Simulation summary

When Pt<sub>2</sub>Pd<sub>3</sub>Si<sub>4</sub> (space group No. 156) (at 10 GPa) is calculated with PBEsol, the near-Fermi-level density of states (DOS, window half-width ≈ 0.2 eV) is 0.341 states/eV per atom. We ran PBEsol on the (110) surface of YTi2Ru3 (space group P4/mmm) (4.4 Å film) (remark: doubtful) and found that its near-Fermi-level density of states (DOS, window half-width ≈ 0.2 eV) is 0.994 states/eV per atom. We ran AM05 on L12 Ag<sub>3</sub>In (+0.5% uniaxial strain along [111]) and found that its near-Fermi-level density of states (DOS, window half-width ≈ 0.2 eV) is 0.295 states/eV per atom and its average Fermi velocity is 12.22 10⁵ m/s. When rhombohedral lanthanum orthoferrite (space group No. 167) (-3% uniaxial strain along [0001], other dimensions held) is calculated with r2SCAN, the near-Fermi-level density of states (DOS, window half-width ≈ 0.2 eV) is 0.265 states/eV per atom, the spin polarization near E<sub>F</sub> is -19.88 %, the maximum local spin moment is 3.895 μB and the uniaxial stress (+ tensile, − compressive) is -7.640 GPa. Measurements on unstrained LaFeO3 (Pnma) find an ordered moment of 3.77 μB (powder, for Fe, time-of-flight neutron diffraction). We ran GAM on Mn3Co4Zn (space group R-3m) and found that its near-Fermi-level density of states (DOS, window half-width ≈ 0.2 eV) is 1.058 states/eV per atom, its spin polarization near E<sub>F</sub> is -56.70 % and its maximum local spin moment is 3.278 μB. When Nb<sub>3</sub>B<sub>4</sub> (space group No. 71) (+1.5% shear strain between [010] and [001]) is calculated with r2SCAN, the near-Fermi-level density of states (DOS, window half-width ≈ 0.2 eV) is 0.284 states/eV per atom, the ΔE vs. the undeformed cell is 1.766 meV per atom and the shear stress τ is 3.597 GPa. When MoMnIrGe (space group No. 216) (+2% uniaxial strain along [001], other dimensions held) is calculated with PBEsol (remark: doubtful), the near-Fermi-level density of states (DOS, window half-width ≈ 0.2 eV) is 0.349 states/eV per atom, the average Fermi velocity is 3.266 10⁵ m/s, the spin polarization near E<sub>F</sub> is 46.71 %, the maximum local spin moment is 2.682 μB, the magneto-crystalline anisotropy energy per atom (positive values indicate an easy axis) is 0.045 meV per atom and the magnetocrystalline anisotropy energy density (positive for an easy axis) is 0.515 MJ/m³. When Ta<sub>8</sub>Sn (space group No. 139) is calculated with HISS, the near-Fermi-level density of states (DOS, window half-width ≈ 0.2 eV) is 0.729 states/eV per atom. We ran LDA on Al<sub>5</sub>GaSn (space group No. 123) and found that its near-Fermi-level density of states (DOS, window half-width ≈ 0.2 eV) is 0.403 states/eV per atom. When a (1 0 0) slab of Ca<sub>2</sub>Au<sub>2</sub>Cu (space group No. 71) (8.4 Å film) is calculated with AM05 (remark: doubtful), the near-Fermi-level density of states (DOS, window half-width ≈ 0.2 eV) is 0.512 states/eV per atom. When Ba2Cd4InSi3 (space group P-4m2) is calculated with r2SCAN, the near-Fermi-level density of states (DOS, window half-width ≈ 0.2 eV) is 0.267 states/eV per atom. We ran mBEEF on GdTe<sub>2</sub> (gadolinium ditelluride) (space group No. 129) (remark: doubtful) and found that its near-Fermi-level density of states (DOS, window half-width ≈ 0.2 eV) is 0.200 states/eV per atom.